First-principles data

WCo3 (space group I4/mmm)
functional: DFT-r2SCAN
atomic volume: 11.5 A^3/atom
measured: WCo3 (P63/mmc): volume 11.69 Å³/atom (diffraction)